Computed values

Al₅C₃N [No. 194], at 300 K by r2SCAN -> lattice heat conductivity 17 W/mK, lattice thermal conductivity without isotope scattering 17 W/mK, κL at 100 nm grain size 11 W/mK, lattice thermal diffusivity αL 6.9 mm²/s, volumetric specific heat at constant volume 2.43 MJ/(m³ K), Cv-weighted anharmonic phonon linewidth as % of frequency 1.8
Mg2Al2Se3S2 [P-3m1], at 300 K by r²SCAN+rVV10 -> lattice heat conductivity 8.4 W/mK, lattice thermal conductivity without isotope scattering 8.8 W/mK, κL at 100 nm grain size 5.3 W/mK, lattice thermal diffusivity αL 5.0 mm²/s, volumetric specific heat at constant volume 1.69 MJ/(m³ K), Cv-weighted anharmonic phonon linewidth as % of frequency 1.6
strontium molybdate [No. 63], at 300 K by r2SCAN -> κph ∥ a 4.2 W/mK, lattice thermal conductivity κl in the b direction 3.7 W/mK, lattice thermal conductivity κl in the c direction 2.9 W/mK [lab value: SrMoO4 (I41/a): thermal conductivity 4.04 W/(m K) (in the basal plane, 295 K, quoted from Flournoy and Brixner 1965); SrMoO4 (tetragonal, I41/a): thermal conductivity 4.2 W/(m K) (single crystal, along c, 300 K)]
PdVF6 [P-1], at 300 K by r²SCAN+U -> lattice heat conductivity 5.2 W/mK, lattice thermal conductivity without isotope scattering 5.2 W/mK, κL at 100 nm grain size 3.7 W/mK, lattice thermal diffusivity αL 1.9 mm²/s, volumetric specific heat at constant volume 2.67 MJ/(m³ K), Cv-weighted anharmonic phonon linewidth as % of frequency 3.3
Sr₂InGaS₅ [No. 36], at 300 K by r2SCAN -> κph ∥ a 2.0 W/mK, lattice thermal conductivity κl in the b direction 0.80 W/mK, lattice thermal conductivity κl in the c direction 1.1 W/mK
BaSnTeO₆ [No. 163], at 300 K by r2SCAN -> κph ∥ a 7.5 W/mK, lattice thermal conductivity κl in the b direction 7.5 W/mK, lattice thermal conductivity κl in the c direction 3.6 W/mK
red lead (Pb₃O₄), at 300 K by r2SCAN -> lattice heat conductivity 1.6 W/mK, lattice thermal conductivity without isotope scattering 1.6 W/mK, κL at 100 nm grain size 1.3 W/mK, lattice thermal diffusivity αL 0.86 mm²/s, volumetric specific heat at constant volume 1.89 MJ/(m³ K), Cv-weighted anharmonic phonon linewidth as % of frequency 4.3
Cu₃VSeS₃ [No. 160], at 600 K by r2SCAN -> lattice heat conductivity 3.9 W/mK, lattice thermal conductivity without isotope scattering 4.0 W/mK, κL at 100 nm grain size 2.3 W/mK, lattice thermal diffusivity αL 2.0 mm²/s, volumetric specific heat at constant volume 2.01 MJ/(m³ K), Cv-weighted anharmonic phonon linewidth as % of frequency 3.9
LaMg₂TaN₄ [No. 31], at 600 K by r2SCAN -> κph ∥ a 6.0 W/mK, lattice thermal conductivity κl in the b direction 2.7 W/mK, lattice thermal conductivity κl in the c direction 3.9 W/mK
CaAl4Te7 [Pmn21], at 300 K by r²SCAN+rVV10 -> lattice heat conductivity 1.6 W/mK, lattice thermal conductivity without isotope scattering 1.6 W/mK, κL at 100 nm grain size 1.0 W/mK, lattice thermal diffusivity αL 1.4 mm²/s, volumetric specific heat at constant volume 1.12 MJ/(m³ K), Cv-weighted anharmonic phonon linewidth as % of frequency 1.4
RuP₂O₇ [No. 2], at 300 K by r2SCAN -> κph ∥ a 10 W/mK, lattice thermal conductivity κl in the b direction 8.5 W/mK, lattice thermal conductivity κl in the c direction 7.1 W/mK
Ga₂GeO₅ [No. 63], at 300 K by r2SCAN -> κph ∥ a 3.9 W/mK, lattice thermal conductivity κl in the b direction 4.3 W/mK, lattice thermal conductivity κl in the c direction 4.9 W/mK
Sr₃Ga₃N₅ [No. 2], at 600 K by r2SCAN -> lattice heat conductivity 2.0 W/mK, lattice thermal conductivity without isotope scattering 2.0 W/mK, κL at 100 nm grain size 1.6 W/mK, lattice thermal diffusivity αL 0.78 mm²/s, volumetric specific heat at constant volume 2.55 MJ/(m³ K), Cv-weighted anharmonic phonon linewidth as % of frequency 4.5
ordered ZnSe₀.₈S₀.₂ [No. 160], at 300 K by r2SCAN -> lattice heat conductivity 15 W/mK, lattice thermal conductivity without isotope scattering 15 W/mK, κL at 100 nm grain size 6.1 W/mK, lattice thermal diffusivity αL 8.4 mm²/s, volumetric specific heat at constant volume 1.76 MJ/(m³ K), Cv-weighted anharmonic phonon linewidth as % of frequency 1.3
LiSrP [No. 194], at 600 K by r2SCAN -> lattice heat conductivity 1.7 W/mK, lattice thermal conductivity without isotope scattering 1.8 W/mK, κL at 100 nm grain size 1.4 W/mK, lattice thermal diffusivity αL 0.96 mm²/s, volumetric specific heat at constant volume 1.81 MJ/(m³ K), Cv-weighted anharmonic phonon linewidth as % of frequency 5.1
LaYO3 [P21/m], at 300 K by r2SCAN -> lattice heat conductivity 5.9 W/mK, lattice thermal conductivity without isotope scattering 5.9 W/mK, κL at 100 nm grain size 3.5 W/mK, lattice thermal diffusivity αL 3.2 mm²/s, volumetric specific heat at constant volume 1.84 MJ/(m³ K), Cv-weighted anharmonic phonon linewidth as % of frequency 2.2
rhombohedral perovskite LaCuO₃, at 300 K by r2SCAN -> lattice heat conductivity 3.3 W/mK, lattice thermal conductivity without isotope scattering 3.3 W/mK, κL at 100 nm grain size 3.0 W/mK, lattice thermal diffusivity αL 1.1 mm²/s, volumetric specific heat at constant volume 2.97 MJ/(m³ K), Cv-weighted anharmonic phonon linewidth as % of frequency 3.2
Y₃RuO₇ [No. 20], at 300 K by r2SCAN -> κph ∥ a 2.0 W/mK, lattice thermal conductivity κl in the b direction 1.9 W/mK, lattice thermal conductivity κl in the c direction 2.7 W/mK
Sc2Se2S [Immm], at 300 K by r2SCAN -> lattice heat conductivity 9.0 W/mK, lattice thermal conductivity without isotope scattering 9.1 W/mK, κL at 100 nm grain size 5.6 W/mK, lattice thermal diffusivity αL 5.4 mm²/s, volumetric specific heat at constant volume 1.66 MJ/(m³ K), Cv-weighted anharmonic phonon linewidth as % of frequency 1.5
pilsenite (Bi₄Te₃), at 300 K by r²SCAN+rVV10 (remark: metallic, and in good metals electrons carry most of the heat; the lattice part leaves out scattering by electrons, so may be too high) -> κph ∥ a 2.0 W/mK, lattice thermal conductivity κl in the b direction 2.0 W/mK
MgCrF₆ [No. 148], at 600 K by r²SCAN+U -> κph ∥ a 3.0 W/mK, lattice thermal conductivity κl in the b direction 3.0 W/mK, lattice thermal conductivity κl in the c direction 3.9 W/mK
Nb4AlC3 [P63/mmc], at 600 K by r2SCAN (remark: metallic, and in good metals electrons carry most of the heat; by r2SCAN, their part is 17 W/(m K) at 300 K; the lattice part leaves out scattering by electrons, so may be too high) -> κph ∥ a 27 W/mK, lattice thermal conductivity κl in the b direction 27 W/mK, lattice thermal conductivity κl in the c direction 8.1 W/mK
CdIn₄As₄Se [No. 160], at 600 K by r²SCAN+rVV10 -> κph ∥ a 4.3 W/mK, lattice thermal conductivity κl in the b direction 4.3 W/mK, lattice thermal conductivity κl in the c direction 3.5 W/mK
M-type lutetium tantalate, at 300 K by r2SCAN -> lattice heat conductivity 5.8 W/mK, lattice thermal conductivity without isotope scattering 5.8 W/mK, κL at 100 nm grain size 4.2 W/mK, lattice thermal diffusivity αL 2.2 mm²/s, volumetric specific heat at constant volume 2.66 MJ/(m³ K), Cv-weighted anharmonic phonon linewidth as % of frequency 2.3